Compound; Space group; Case; Method; Remark; Result; experimental value
Nb2YbBa3O9; P-3m1; -; r²SCAN; -; "distance to the convex hull 0.0 meV atom⁻¹; cohesive energy Ec 6.37 eV atom⁻¹; DOS at the Fermi level 0.41 per eV per atom; unenhanced Sommerfeld coefficient γ 14.5 mJ/(mol K²); density ρ 6.91 g/cm3; ΔEf with SOC -3.267 eV atom⁻¹"; -
Sb2Te2S; R-3m; -; r2SCAN+rVV10; -; "CV at 50 K 65.0 J/(mol K); CV at 100 K 101.5 J/(mol K); CV at 200 K 118.0 J/(mol K); CV at 298 K 121.5 J/(mol K); CV at 600 K 124.0 J/(mol K); CV at 1000 K 124.5 J/(mol K)"; -
Ti2NiN; Cmcm; -; r²SCAN; -; "distance to the convex hull 81 meV atom⁻¹; cohesive energy Ec 5.85 eV atom⁻¹; DOS at the Fermi level 0.81 per eV per atom; unenhanced Sommerfeld coefficient γ 7.64 mJ/(mol K²); density ρ 6.04 g/cm3"; -
Al2GaInN4; Amm2; -; r²SCAN; -; "wavenumber of the lowest-lying optical phonon at the Brillouin zone centre (negative if imaginary) 117.8 cm-1; average linear CTE at 300 K 3.503 ppm/°C; thermodynamic Grüneisen parameter γth at 300 K 0.830; heat capacity Cp at 300 K 135.04 J/(mol K); standard entropy at 298.15 K 114.32 J/(mol K)"; -
SbP4O12; C2/c; -; r²SCAN; -; "distance to the convex hull 78 meV atom⁻¹; cohesive energy Ec 4.95 eV atom⁻¹; DOS at the Fermi level 0.15 per eV per atom; unenhanced Sommerfeld coefficient γ 5.9 mJ/(mol K²); density ρ 3.20 g/cm3; ΔEf with SOC -2.000 eV atom⁻¹"; -
Pr8B7Cl7; P-1; -; r²SCAN; -; "distance to the convex hull 0.0 meV atom⁻¹; DOS at the Fermi level 0.24 per eV per atom; unenhanced Sommerfeld coefficient γ 12.3 mJ/(mol K²); density ρ 5.26 g/cm3"; -
In2Cu2O5; Pna21; -; r²SCAN; -; "CV at 50 K 28.8 J/(mol K); CV at 100 K 75.6 J/(mol K); CV at 200 K 144.0 J/(mol K); CV at 298 K 179.1 J/(mol K); CV at 600 K 211.5 J/(mol K); CV at 1000 K 219.6 J/(mol K)"; -
PtBi; -; -; r²SCAN; -; "(V_compound − V_elements)/V_elements -11.7 %; formation energy relative to the pure elements -53.6 kJ/mol; energy above competing phases -13.6 kJ/mol; Young's modulus 88.8 GPa; B 119 GPa; shear modulus 32 GPa"; -
Sb45Ge25Te16Se14 glass; -; -; r2SCAN+rVV10; a learned potential made the glass; "lattice vibrational entropy at 300 K 5.39 k_B per atom; phonon zero-point energy 21.8 meV atom⁻¹"; -
2H-zinc(II) selenide (ZnSe); -; at 2 GPa; GGA-PBEsol; -; standard entropy at 298.15 K 71.80 J/(mol K); ZnSe (α, F-43m) at ambient pressure: standard entropy = 68.1 J/(mol K) (298.15 K, Knudsen effusion)
Se47Ge21S20Te12 glass; -; -; r2SCAN+rVV10; a learned potential made the glass; "lattice vibrational entropy at 300 K 4.75 k_B per atom; phonon zero-point energy 30.4 meV atom⁻¹"; -
Cd2TeSe; P3m1; -; r2SCAN+rVV10; -; "CV at 50 K 49.2 J/(mol K); CV at 100 K 78.8 J/(mol K); CV at 200 K 93.6 J/(mol K); CV at 298 K 96.8 J/(mol K); CV at 600 K 99.2 J/(mol K); CV at 1000 K 99.6 J/(mol K)"; -
Zn6Sc5Ca; Immm; -; r²SCAN; -; "distance to the convex hull 25 meV atom⁻¹; cohesive energy Ec 2.94 eV atom⁻¹; DOS at the Fermi level 0.63 per eV per atom; unenhanced Sommerfeld coefficient γ 17.9 mJ/(mol K²); density ρ 4.73 g/cm3"; -
Ir2ScSiB; I4mm; -; r²SCAN; -; "distance to the convex hull 34 meV atom⁻¹; cohesive energy Ec 6.75 eV atom⁻¹; DOS at the Fermi level 0.26 per eV per atom; unenhanced Sommerfeld coefficient γ 3.00 mJ/(mol K²); density ρ 11.28 g/cm3; ΔEf with SOC -0.911 eV atom⁻¹"; -
Sn2In3Ba; C2/m; -; r²SCAN; -; "distance to the convex hull 32 meV atom⁻¹; cohesive energy Ec 3.00 eV atom⁻¹; DOS at the Fermi level 0.33 per eV per atom; unenhanced Sommerfeld coefficient γ 4.68 mJ/(mol K²); density ρ 6.39 g/cm3; ΔEf with SOC -0.378 eV atom⁻¹"; -
Cr4WTa; F-43m; -; r²SCAN; -; "distance to the convex hull 207 meV atom⁻¹; cohesive energy Ec 4.81 eV atom⁻¹; DOS at the Fermi level 1.28 per eV per atom; unenhanced Sommerfeld coefficient γ 18.12 mJ/(mol K²); density ρ 11.94 g/cm3; ΔEf with SOC 0.167 eV atom⁻¹"; -
NbTiZrSb; I4/mmm; -; PBEsol+DMFT; -; linear specific heat coefficient γ 7.188 mJ/(mol K²); -
Sn2Ga3Mg8; Cmmm; -; r²SCAN; -; "distance to the convex hull 68 meV atom⁻¹; cohesive energy Ec 2.35 eV atom⁻¹; DOS at the Fermi level 0.26 per eV per atom; unenhanced Sommerfeld coefficient γ 7.8 mJ/(mol K²); density ρ 3.57 g/cm3; ΔEf with SOC -0.143 eV atom⁻¹"; -
MoTa3; P21/m; -; PBEsol+DMFT; -; linear specific heat coefficient γ 8.952 mJ/(mol K²); -
Ni3CrS4; P-43m; -; r²SCAN; -; "distance to the convex hull 73 meV atom⁻¹; cohesive energy Ec 4.24 eV atom⁻¹; DOS at the Fermi level 0.71 per eV per atom; unenhanced Sommerfeld coefficient γ 13.36 mJ/(mol K²); density ρ 4.27 g/cm3"; -
Na2Si2O5 (disodium disilicate); P21/c; -; r²SCAN; -; "S_vib at 50 K 8.1 J/(mol K); S_vib at 100 K 36.0 J/(mol K); S_vib at 200 K 99.9 J/(mol K); S_vib at 298 K 154.8 J/(mol K); S_vib at 600 K 279.0 J/(mol K); S_vib at 1000 K 384.3 J/(mol K)"; standard entropy = 39.21 cal/(mol K) (β, 298 K, form stable up to 951 K)
Mn5Ta; Cmmm; -; PBEsol+DMFT; -; linear specific heat coefficient γ 81.06 mJ/(mol K²); -
PuY4Se5; Immm; -; r²SCAN; -; "distance to the convex hull 1 meV atom⁻¹; cohesive energy Ec 5.24 eV atom⁻¹; DOS at the Fermi level 0.54 per eV per atom; unenhanced Sommerfeld coefficient γ 12.8 mJ/(mol K²); density ρ 6.81 g/cm3; ΔEf with SOC -1.991 eV atom⁻¹"; -
Zr2InSiN5; C2/c; -; PET-MAD, harmonic, at constant volume, on a structure that the potential relaxed and DFT didn't; -; lattice specific heat Cv at 298 K (harmonic phonons, ML potential) 159.3 J/(mol K); -
C54 titanium disilicide; Fddd; -; r²SCAN; -; "λep 0.30; percentage of the electron-phonon coupling constant λ from the three lowest branches 22 %; superconducting transition temperature 0.00 K; superconducting critical temperature Tc (anisotropic calculation) 0.00 K; phonon-enhanced Sommerfeld coefficient 3.3 mJ/(K² mol of formula units); Fermi-level density of states g(EF) summed over spin 0.36 per eV per atom"; Sommerfeld coefficient = 3.36 mJ/(mol K²) (from 1.6 to 22 K, from the heat capacity, on a single crystal)
V2CAs; P63/mmc; -; r²SCAN; -; "superconducting gap Δ 0.29 meV; relative spread of the superconducting gap 51 %; London penetration length 59 nm; coherence length 170 nm; phonon-enhanced Sommerfeld coefficient 8.6 mJ/(K² mol of formula units); Fermi-level density of states g(EF) summed over spin 0.62 per eV per atom"; Sommerfeld coefficient = 11.68 mJ/(mol K²) (MAX phase, low-temperature heat capacity)
CuFeYSi2; I-4m2; -; r²SCAN; -; "distance to the convex hull 22 meV atom⁻¹; cohesive energy Ec 4.99 eV atom⁻¹; DOS at the Fermi level 0.41 per eV per atom; unenhanced Sommerfeld coefficient γ 4.80 mJ/(mol K²); density ρ 5.64 g/cm3"; -
popovite (Cu5O10As2); -; -; r2SCAN+U, quasi-harmonic to first order, at constant pressure, with the electrons' part, if any; -; constant-pressure heat capacity Cp at 300 K calculated with r2SCAN+U 323 J/(mol K); -
Pt4Rh7Ru; P-3m1; -; r²SCAN; -; "distance to the convex hull 23 meV atom⁻¹; cohesive energy Ec 5.60 eV atom⁻¹; DOS at the Fermi level 1.37 per eV per atom; unenhanced Sommerfeld coefficient γ 38.9 mJ/(mol K²); density ρ 15.55 g/cm3; ΔEf with SOC -0.009 eV atom⁻¹"; -
In0.64Ga0.36O1.5 glass; -; -; r2SCAN+rVV10; a learned potential made the glass; "lattice vibrational entropy at 300 K 2.57 k_B per atom; phonon zero-point energy 63.8 meV atom⁻¹"; -
Ni2Nb; I4/mmm; -; PBEsol+DMFT; -; linear specific heat coefficient γ 4.608 mJ/(mol K²); -
Y2Cr4Ga3C3; C2/c; -; r²SCAN; -; "distance to the convex hull 0.0 meV atom⁻¹; cohesive energy Ec 4.84 eV atom⁻¹; DOS at the Fermi level 0.38 per eV per atom; unenhanced Sommerfeld coefficient γ 10.7 mJ/(mol K²); density ρ 6.43 g/cm3"; -